Simulation summary

Cr1 O3 Pb1 (Pm-3m, No. 221) by r2SCAN+U => local magnetic moment on Pb -0.04 Bohr magnetons, local magnetic moment on Cr 1.96 Bohr magnetons, local magnetic moment on O -0.10 Bohr magnetons [experiment: ordered moment = 2.2 μB (cubic perovskite, powder, for Cr, neutron diffraction)]
La3 N1 O1 S2 (C2/m, No. 12), 300 K by r2SCAN => median phonon mean free path for heat conduction 48 nm, median group velocity of heat-carrying phonons 2.4 km s⁻¹, median τ of heat-carrying phonons 18 ps
Ag3 Nb1 S4 (Pmn2₁, No. 31) by r2SCAN => single-crystal elastic constant C44 9.5 GPa, single-crystal elastic constant C55 8.8 GPa, single-crystal elastic constant C66 8.0 GPa
Pd3Ni3GeSi2 (P31m), Sb substituting for Si, 1 in 6 by PET-OMat-S (machine-learned potential) => energy of substitution 1.16 eV
Y2Pt2In (P4/mbm) by r2SCAN => shear modulus μ 37 GPa, modulus of elasticity 100 GPa
Cl5 Dy1 Tl2 (Pnma, No. 62) by r2SCAN+rVV10 => shear modulus μ 12 GPa, modulus of elasticity 31 GPa
Cd4 Pd2 Y3 (C2/m, No. 12) by PBEsol => V/N 22.1 Å^3/atom
Au3 K1 Rb2 Sb2 (R-3m, No. 166) by r2SCAN+rVV10 => V/N 31.7 Å^3/atom
Si4 V1 W1 (P4/nmm, No. 129) by PBEsol (remark: without LO-TO splitting) => ω_max(Γ) 430 cm-1
Cu1 P2 Ti1 (P4/nmm, No. 129) by r2SCAN => intraband plasma frequency 4.18 eV, square root of the mean-square Fermi velocity 5.18 ×10⁵ m/s, ρ·λ 15.4 ×10⁻¹⁶ Ω m², smallest intraband plasma frequency 2.81 eV, plasma frequency along the direction where it is highest 4.71 eV, product of bulk resistivity and mean free path (ρ0λ) along the optimal axis 12.1 ×10⁻¹⁶ Ω m²
Ba2AgO2Br (R-3m) by r2SCAN+rVV10 => silver electric field gradient (Vzz) -24.6 ×10²¹ V/m², asymmetry parameter of the electric field gradient at Ag 0.00, barium electric field gradient (Vzz) 15.4 ×10²¹ V/m², asymmetry parameter of the electric field gradient at Ba 0.00, Ba quadrupolar coupling magnitude 87.6 MHz, frequency of the uppermost Ba NQR line 43.8 MHz
SrPd2In4 (Pnma) by r2SCAN => mean Bader charge on strontium atoms 1.32 e, mean Bader charge on palladium atoms -0.98 e, mean Bader charge on indium atoms 0.16 e
O2 Sb2 Sr2 Te3 (C2/m, No. 12), valence-band holes by HSE06 with spin–orbit coupling => thermoelectric power (TEP) at 900 K with doping of 1e+19 per cubic centimetre 306 μV K⁻¹, thermoelectric power (TEP) at 900 K with doping of 1e+20 per cubic centimetre 187 μV K⁻¹
Nb1 Ni2 Sc1 Sn2 (R3m, No. 160) by r2SCAN+rVV10 => V/N 18.1 Å^3/atom
La2Ag5Zn5 (Pmmm) by r2SCAN => V/N 19.5 Å^3/atom
PbTiO₃(100) (Pm-3m) grown on BaTiO₃(100) (P4mm) by r2SCAN+rVV10 with HSE06 band edges => valence band lineup (PbTiO₃ measured from BaTiO₃) 0.67 eV, conduction band lineup (PbTiO₃ measured from BaTiO₃) 0.09 eV
Sr2AuGa4Al3 (P-4m2) by r2SCAN => reflectance at 450 nm 59 %, reflectance at 550 nm 57 %, reflectance at 633 nm 52 %, reflectance at 650 nm 53 %
ZnGeP₂(110) (I-42d) grown on AlP(110) (F-43m) by HSE06 (remark: not checked against measurements) => valence band lineup (ZnGeP₂ measured from AlP) 0.66 eV, conduction band lineup (ZnGeP₂ measured from AlP) 0.26 eV
Zr2Cu2Zn15 (R-3m) by r2SCAN => Cu quadrupolar coupling magnitude 12.0 MHz, frequency of the uppermost Cu NQR line 5.99 MHz
Cs2 F6 Pd1 Zn1 (Fm-3m, No. 225) by HSE06 => calculated energy gap 3.29 eV
Al1 Ga2 N1 P2 (P3m1, No. 156), +3% biaxial strain parallel to (0001) by PBEsol => calculated energy gap 0.00 eV
Au2 Ca3 Sb2 (C2/m, No. 12) by r2SCAN+rVV10 => single-crystal elastic constant C11 94.5 GPa, single-crystal elastic constant C12 40.6 GPa, single-crystal elastic constant C13 39.8 GPa, single-crystal elastic constant C22 96.8 GPa, single-crystal elastic constant C23 33.1 GPa, single-crystal elastic constant C33 86.7 GPa
Ge2 Hf1 Nb2 Zr1 (I4mm, No. 107) by r2SCAN => volume-specific absorption cross-section σ_abs/V of a small sphere in H₂O (400–700 nm) 13 μm²/μm³, volume-specific absorption cross-section σ_abs/V of a small sphere in H₂O (700–1350 nm) 4.8 μm²/μm³
Ag1 Cu1 S1 Si1 Te3 Zn1 (P1, No. 1), -1.6% biaxial strain parallel to (001) by HSE06 (remark: without LO-TO splitting) => ω_max(Γ) 451 cm-1
C1 Cr1 La1 (P4/nmm, No. 129) by r2SCAN with spin–orbit coupling => orbital moment per Cr atom (M ∥ c) -0.010 Bohr magnetons, mL(Cr) with spins along the a direction -0.013 Bohr magnetons
Co5 Ni1 Pt4 (Pmmm, No. 47) by r2SCAN => single-crystal elastic constant C11 451 GPa, single-crystal elastic constant C12 164 GPa, single-crystal elastic constant C13 80.1 GPa, single-crystal elastic constant C22 323 GPa, single-crystal elastic constant C23 174 GPa, single-crystal elastic constant C33 425 GPa
Li2 Se3 Zr1 (C2/m, No. 12) by r2SCAN => electron density-of-states effective mass 0.68 mₑ, Nc at 300 K 1.4e+19 cm^-3, spacing of the two lowest CBs 0.39 eV, effective mass of a hole (m*h) 0.71 mₑ, DOS effective mass m*_DOS (holes) 1.6 mₑ, effective valence band density of states (300 K) 4.9e+19 cm^-3
Mo2Tc2C (R-3m) by r2SCAN => density 9.97 g cm⁻³, decomposition energy (negative if stable) 196 meV/atom, crystal binding energy relative to isolated atoms 6.16 eV per atom, D(EF) 0.73 per eV per atom
Au1 In3 Sr1 (I4mm, No. 107) by PBEsol with spin–orbit coupling => resistivity ρ at 300 K 17.0 μΩ-cm
Ge1 Ta1 V1 (P-62m, No. 189) by r2SCAN => DOS at EF 0.20 per eV per atom
Fe4 Si1 Y1 (Cmmm, No. 65), (110) face, top layer YFe, then Fe by r2SCAN => work function Φ 3.31 eV
Ca6Tc3O14 (P3) by r2SCAN => Tc–O nearest-neighbor distance 1.78 Å, Ca–O nearest-neighbor distance 2.29 Å